cubic MnNiCuGa (F-43m, #216) by r²SCAN => V/N 12.4 Å³/atom
tetragonal V6WPd (I4/mmm, #139) by AM05 => V/N 13.4 Å³/atom
CaIn2SnO6 (R3), at 9 GPa by r²SCAN => V/N 12.4 Å³/atom
NbSSe (R3m) by rVV10 => V/N 21.5 Å³/atom
CrCu2In (Fm-3m) by PET-OMat-S (machine-learned potential) => V/N 14.9 Å³/atom
Mo3Ge (Pm-3m) by r²SCAN => V/N 15.3 Å³/atom
triclinic C5H5AgClN5O4 (P-1, #2) by r2SCAN+rVV10 => V/N 10.4 Å³/atom; vs experiment: volume = 10.72 Å³/atom (113 K, diffraction)
trigonal CoPdSb2 (P-3m1, #164) by r2SCAN+rVV10 => V/N 18.2 Å³/atom
Zn4SSeTe2 (Cm), +1.5% uniaxial strain along [010] by N12 => V/N 24.6 Å³/atom
orthorhombic Au5Al (Cmmm, #65) by EAM (force field) => V/N 17.0 Å³/atom
cubic RbTaF6 (Fm-3m, #225), -1% [001] uniaxial strain by r2SCAN+D3(BJ)-ATM => V/N 25.7 Å³/atom
tetragonal TaCu2 (I4/mmm, #139) by MACE-MPA-0 (machine-learned potential) => V/N 14.1 Å³/atom
NbW4 (I4/m) by optB88-vdW => V/N 16.5 Å³/atom
trigonal Sn3S3Se2Te (P3m1, #156), +0.8% (0001) biaxial strain by rev-vdW-DF2 => V/N 25.7 Å³/atom
monoclinic Ra2YBiO6 (C2/m, #12) by BEEF-vdW => V/N 17.0 Å³/atom
orthorhombic Sc3Co4As4 (Immm, #71) by r²SCAN => V/N 14.6 Å³/atom